We ran r2SCAN+rVV10 on AcTl$_2$CsBr$_6$ [R3] and found that its calculated minimum vertical band gap in the presence of SOC is 3.77 eV.
In the lab, Bi2OS2 (tetragonal layered, CeOBiS2 type, P4/nmm) shows a band gap of 0.99 eV (powder, diffuse reflectance). When Bi$_2$OS$_2$ [C2/m] is calculated with r2SCAN+rVV10, the calculated minimum vertical band gap in the presence of SOC is 1.23 eV.
We ran r2SCAN+rVV10 on K2BaThSe4 [P2/m] and found that its calculated minimum vertical band gap in the presence of SOC is 2.23 eV.
When Ga$_2$MgTe$_3$Se [P1] is calculated with r2SCAN+rVV10, the calculated minimum vertical band gap in the presence of SOC is 1.85 eV.